DFT results

* TiIr (space group Cmmm, No. 65), biaxial ε_∥ = +1.5%, (001) plane: DFT-PBEsol volume 14.9 Å³/atom; vs experimental value: unstrained TiIr (P4/mmm): volume 14.74 Å³/atom (diffraction)
* RbNa3Cu2P2 (space group Pm): r²SCAN shifted to the HSE06 gap theoretical onset above band gap 0.37 eV, onset of direct absorption at 10 per μm 1.94 eV, efficiency of an ideal solar cell 0.5 μm thick by direct absorption 21.7 %
* CaIrO3-type magnesium metagermanate, Ge interstitial, at the chemical potential limit most favorable to the defect: r²SCAN with HSE06 band edges (remark: further charges may be stable) formation energy with Fermi level at valence band top (charge +1) 3.87 eV, formation energy with Fermi level at valence band top (charge 0) 7.67 eV
* Ti₃Nb₂Mn₆Al (space group P3̄m1, No. 164): DFT-r2SCAN bulk modulus 99 GPa
* Ca3Pd2In3 (space group P-62m): DFT-r2SCAN permittivity at 633 nm (ε1) -8.8, permittivity at 633 nm (ε2) 12
* Na₃LiPu₂O₆ (space group C2/m, No. 12): r²SCAN+U mean Bader charge (Na) 0.87 e, mean Bader charge (Li) 0.92 e, mean Bader charge (Pu) 2.33 e, mean Bader charge (O) -1.36 e
* Ca₃Ti₂Si₄O₁₄ (space group C2/c, No. 15): r²SCAN+U electrons per atom (filled shells, Ti 3d) 2.1, band centre from the valence band top (filled shells, Ti 3d) -3.25 eV, electrons per atom (filled shells, Si 3p) 0.9, band centre from the valence band top (filled shells, Si 3p) -7.64 eV, electrons per atom (filled shells, O 2p) 5.2, band centre from the valence band top (filled shells, O 2p) -5.66 eV
* BaSi₇P₁₀ (space group P1, No. 1): r²SCANh theoretical band gap 1.46 eV
* PdAuBi₆ (space group R3̄, No. 148): r²SCAN+rVV10 density 11.6 g/cm³
* ordered Ge₀.₃₁₂₅Si₀.₆₈₇₅ (space group P1, No. 1): DFT-r2SCAN (remark: without LO-TO splitting) top optical phonon 499 cm-1
* CrCm₂N₄ (space group Pnma, No. 62): DFT-r2SCAN mean Bader basin volume (Cr) 7.2 Å³, mean Bader basin volume (Cm) 17.2 Å³, mean Bader basin volume (N) 13.1 Å³
* double perovskite La₂CoRuO₆: DFT-HSE06 electronic permittivity 5.46, refractive index 2.34, birefringence 0.046, reflectance below the gap 0.161, electronic polarisability 17.9 Å³ per formula unit
* Sr₂BiF₈ (space group Immm, No. 71): DFT-r2SCAN field gradient Vzz (Sr) -8.24 ×10²¹ V/m², field gradient's asymmetry (Sr) 0.45, quadrupole coupling size (Sr) 60.8 MHz, highest NQR line (Sr) 9.95 MHz, field gradient Vzz (Bi) 27.2 ×10²¹ V/m², field gradient's asymmetry (Bi) 0.64
* Sr3MoO6 (space group C2/m): DFT-HSE06 theoretical band gap 3.59 eV
* Pbcn V2C(010) on R-3m SrCN2(11-20): r²SCAN+rVV10 shortest distance across 1.99 Å, interface dipole 1.63 eV
* sodium indate (NaInO₂) (space group R3̄m, No. 166): DFT-r2SCAN mean Bader basin volume (Na) 8.0 Å³, mean Bader basin volume (In) 11.8 Å³, mean Bader basin volume (O) 14.8 Å³
* 3R-silver indium oxide, Ca substituting for In, on 1 of 7 sublattice sites: DFT-r2SCAN lattice constant a 3.308 Å, lattice constant c 18.85 Å, mean distance from the doped site to its 6 nearest neighbours 2.319 Å, change in volume per atom 0.914 %
* RhPd₅ (space group P4/mmm, No. 123): DFT-r2SCAN mean Bader basin volume (Rh) 14.5 Å³, mean Bader basin volume (Pd) 14.9 Å³
* CuAuF₅ (space group P1̄, No. 2), at a temperature of 300 K: DFT-r2SCAN cubic forces at classical thermal displacements percent of harmonic 21, four phonon percent of heat carrying phonons scattering 17, tunnelling percent of conductivity 22
* Cu₂HgI₃Cl (space group Cm, No. 8): r²SCAN+rVV10 mean Bader basin volume (Cu) 16.1 Å³, mean Bader basin volume (Hg) 27.4 Å³, mean Bader basin volume (I) 40.7 Å³, mean Bader basin volume (Cl) 30.3 Å³
* RbFe₂S₃ (space group Cmcm, No. 63), at a temperature of 300 K: DFT-r2SCAN lattice thermal conductivity within one 100 nm grain (a) 0.47 W/(m K), lattice thermal conductivity within one 100 nm grain (b) 0.32 W/(m K), lattice thermal conductivity within one 100 nm grain (c) 3.2 W/(m K)
* LiRuCl₆ (space group C2/m, No. 12): DFT-HSE06 theoretical least direct gap 1.59 eV
* MgAs₂O₄ (space group P4₂/mbc, No. 135): DFT-r2SCAN field gradient Vzz (Mg) 1.99 ×10²¹ V/m², field gradient's asymmetry (Mg) 0.38, quadrupole coupling size (Mg) 9.58 MHz, highest NQR line (Mg) 2.80 MHz, field gradient Vzz (As) -29.3 ×10²¹ V/m², field gradient's asymmetry (As) 0.17
* tetragonal TaP(001) covered by cubic ZrN(100): r²SCAN+rVV10 shortest distance across 2.15 Å, contact potential -2.37 eV
* K6CoSe4 (space group P63mc), (10-10) surface, ending in K over 2 K, from the bulk band edges: r²SCAN+rVV10 surface ionization energy 2.55 eV
* Hg2NbF6 (space group P-31m), (10-10) surface, 13.0 Å film: DFT-r2SCAN theoretical band gap 0.00 eV
* SrMg₂N₂ (space group P3̄m1, No. 164): r²SCAN+U ΔSCF, scaled to measurement estimated energy of Ce³⁺'s lowest 4f-5d absorption 1.83 eV
* Y₅Rh₂Ir (space group Pbam, No. 55): DFT-r2SCAN nearest neighbours (Y–Ir) 2.73 Å, nearest neighbours (Y–Rh) 2.84 Å
* Ag₂SiS₃ (space group Cc, No. 9), [010] axis strained uniaxially by -2%: AM05 volume 20.8 Å³/atom
* Sr₂VN₃ (space group C2/c, No. 15), O substituting for N, Wyckoff position 8f (0.22, 0.34, 0.37): r²SCAN with HSE06 band edges (remark: further charges may be stable) unpaired electrons (charge +1) 0.00, unpaired electrons (charge 0) 1
* Bi₇Ta₃O₁₈ (space group P1, No. 1): DFT-HSE06 electronic permittivity 5.32, refractive index 2.31, birefringence 0.105, reflectance below the gap 0.156, electronic polarisability 57.8 Å³ per formula unit
* SrMn₂S₄ (space group Fdd2, No. 43): DFT-r2SCAN net moment 0.00 μB/atom